Computed values

Td-MoTe2/1L ZrS2 junction
functional: r²SCAN+rVV10
work per unit area to rigidly separate the interface: 0.252 J/m²
interfacial spacing: 3.32 angstrom
WF of the contact: 4.78 eV
sheet-induced vacuum level shift: 0.544 eV

monoclinic ordered VSnS0.5Se3.5 (space group Cm, No. 8)
functional: HSE06+D3(BJ)
remark: doubtful: the cell isn't fully relaxed
E_form: -0.61 eV per atom

tetragonal CaAuZnAl2 (space group I4mm, No. 107)
functional: r²SCAN
average volume per atom: 19.6 Å³/atom

triclinic VMoF8 (space group P-1, No. 2)
functional: r²SCAN+U+rVV10
ρ: 3.53 g/cm3
formation energy with respect to competing phases: 8 meV per atom

cubic Na6TlCl8 (space group Fm-3m, No. 225)
functional: r²SCAN+rVV10
electric field gradient (EFG) Vzz at sodium nuclei: 0.107 ×10²¹ V/m²
(Vxx − Vyy)/Vzz at the Na site: 0.56
modulus of the sodium nuclear quadrupole coupling e²Qq/h: 0.268 MHz
highest-frequency Na NQR line: 0.141 MHz
electric field gradient (EFG) Vzz at thallium nuclei: 0.117 ×10²¹ V/m²
(Vxx − Vyy)/Vzz at the Tl site: 0.00

NbCo3Al2 (space group P4/mmm)
functional: r²SCAN
bulk modulus K: 161 GPa

Hf3Se4Te2 (space group C2/m)
functional: r²SCAN+D3(BJ)
remark: without LO-TO splitting
highest Γ-point phonon frequency: 212 cm⁻¹

monoclinic Sr6S5Se (space group C2/m, No. 12), +0.75% equibiaxial strain in (001)
functional: MACE-MPA-0 (machine-learned potential)
lowest zone-centre optic mode frequency (negative when imaginary): 85.77 cm⁻¹

tetragonal BaMgSi (space group P4/nmm, No. 129)
functional: r²SCAN
solar absorptivity of the opaque material: 56 %
light transmittance τv of a 10 nm layer: 21 %
bandwidth of hyperbolic dispersion: 0.00 eV
average interband contribution to Im(ε) in the 800–2500 nm range: 4.8

calcite CaCO3 (space group R-3c), (10-14) surface, ending in O over CaCO
functional: r²SCAN
offset of occupied surface levels above the VB edge: 0.36 eV
energy of the lowest unoccupied surface state below the CBM: 0.11 eV
tensile surface stress τ averaged over in-plane directions: 0.9 N/m

monoclinic Ta2NbW3 (space group C2/m, No. 12), Hf_Ta center (site 2 of 3), on 1 of 12 sublattice sites
functional: r²SCAN+SOC
DOS within ~0.4 eV of EF: 0.775 states/eV per atom

orthorhombic ScMo5 (space group Cmmm, No. 65)
functional: r²SCAN
stiffness coefficient c44: 74.1 GPa
stiffness coefficient c55: 143 GPa
stiffness coefficient c66: 83.1 GPa

orthorhombic GeS (space group Fddd, No. 70)
functional: r²SCAN shifted to the HSE06 gap
long-wavelength refractive index: 3.70
ε∞: 13.7
n at 589 nm: 4.67
long-wavelength Δn: 0.902
589 nm birefringence: 2.234
E_onset (direct absorption, α = 1/μm): 1.44 eV
experimental value: GeS (Pnma): refractive index 3.267 (at 589 nm), electronic permittivity 14.8 (along c)

orthorhombic VO (space group Pmmn, No. 59), (121) surface plane, terminated by VO over VO, from the bulk band edges
functional: HSE06
VBM depth below vacuum: 3.07 eV

orthorhombic VP2O7 (space group Fdd2, No. 43), (010) surface plane, terminated by O over P, from the bulk band edges
functional: r²SCAN+U
VBM depth below vacuum: 8.16 eV

R-3m Ge4As2Te7(0001)/Fm-3m SnF3(111)
functional: r²SCAN+rVV10
interface separation energy: 0.182 J/m²
shortest interatomic distance across the interface: 3.08 angstrom
interface dipole (ID): -0.538 eV

amorphous Fe52Co30Hf18 (at.%)
functional: r²SCAN
remark: a learned potential made the glass
mass density: 9.90 g/cm3

cubic BaSnO3
functional: r²SCAN
remark: without LO-TO splitting
highest Γ-point phonon frequency: 615 cm⁻¹
experimental value: highest zone-centre phonon 723 cm⁻¹ (cubic perovskite, single crystal, LO3 mode, flux-grown, far-IR spectroscopy)

tetragonal Ti3Ni4Bi2Sb2 (space group I-42m, No. 121)
functional: r²SCAN shifted to the HSE06 gap
theoretical onset energy in excess of the band gap Eg: 0.62 eV
E_onset (direct absorption, α = 10/μm): 1.47 eV
coefficient of direct absorption for 589 nm light: 72 per μm
ideal PCE at 0.5 μm absorber thickness (direct transitions only): 13.5 %

monoclinic In2Sn5Bi2 (space group C2/m, No. 12)
functional: r²SCAN+rVV10
unscreened Drude plasma energy: 6.63 eV
minimum unscreened ħω_p over polarizations: 5.39 eV
ħω of the lowest plasmon: 13.29 eV
−Re(ε)/Im(ε) at a wavelength of 633 nm: 0.97
solar absorptivity of the opaque material: 17 %
light transmittance τv of a 10 nm layer: 10 %

SmMo6S8 (space group R-3)
functional: r²SCAN
unscreened Drude plasma energy: 1.45 eV
minimum unscreened ħω_p over polarizations: 1.02 eV
ħω of the lowest plasmon: 20.92 eV
solar absorptivity of the opaque material: 60 %
light transmittance τv of a 10 nm layer: 26 %
bandwidth of hyperbolic dispersion: 0.00 eV

P-3m1 HfS2(0001)/C2/m Lu2Si2O7(010)
functional: r²SCAN+rVV10
interface separation energy: 0.44 J/m²
shortest interatomic distance across the interface: 2.80 angstrom
interface dipole (ID): -0.03 eV

orthorhombic Ti5P3 (space group Pnma, No. 62), (100) surface plane
functional: r²SCAN
surface energy: 1.82 J/m²

cubic NiCo5Se8 (space group F-43m, No. 216)
functional: r²SCAN
stiffness coefficient c11: 141 GPa
stiffness coefficient c12: 64.7 GPa
stiffness coefficient c44: 47.3 GPa

orthorhombic BaBAsS4 (space group Pnma, No. 62), (001) surface plane, terminated by Ba over 2 S, from the bulk band edges
functional: r²SCAN+rVV10
VBM depth below vacuum: 4.98 eV

trigonal BaScOsO6 (space group P312, No. 149)
functional: r²SCAN
interband ε2 at 0.5 eV: 3.8
interband ε2 at 0.75 eV: 0.48
interband ε2 at 1 eV: 0.00
interband ε2 at 1.25 eV: 0.00
interband ε2 at 1.5 eV: 0.00
interband ε2 at 2 eV: 0.18

tetragonal Zn2GeS4 (space group I-42m, No. 121)
functional: r²SCAN
largest phonon frequency in the Brillouin zone: 412 cm⁻¹
frequency of the uppermost LO branch as q → 0: 412 cm⁻¹
phonon band center: 224 cm⁻¹
Debye temperature from the mean phonon frequency: 431 K
largest gap in the phonon spectrum: 23 cm⁻¹
energy of zero-point lattice vibrations: 41.7 meV per atom

Ibam V6Si5(011)/P42/mnm Ti2N(110)
functional: r²SCAN+rVV10
interface separation energy: 4.30 J/m²
shortest interatomic distance across the interface: 2.46 angstrom
junction contact potential: 1.11 eV

Cmcm YSi(010)/F-43m BeS(110)
functional: r²SCAN+rVV10
remark: this method failed a lab check: work of separation
interface separation energy: 0.72 J/m²

Sr2CuGaO3S (space group P4/nmm), Si on Ga's site, in the growth that favours it most
functional: r²SCAN with HSE06 band edges
formation energy ΔEf with the Fermi level at the center of the bandgap: 2.48 eV

P-43m Cu3TaSe4(100) on F-43m GaAs(100), fit 2
functional: r²SCAN+rVV10
shortest interatomic distance across the interface: 2.34 angstrom

trigonal ZrW2O8 (space group P-3m1, No. 164)
functional: r²SCAN+rVV10
remark: without LO-TO splitting
highest Γ-point phonon frequency: 1048 cm⁻¹
experimental value: ZrW2O8 (P213): highest zone-centre phonon 1030 cm⁻¹ (powder, 298 K, Raman)